## N (space group C222_1), P = 1.5 GPa
r2SCAN+D4 results
calculated minimum direct band gap: 7.782 eV
experimental value: N2 (Pa-3): optical gap = 8.5 eV (film, 6 K, VUV absorption)

## BaMg2P2 (space group Fddd)
r2SCAN meta-GGA results
calculated minimum direct band gap: 1.349 eV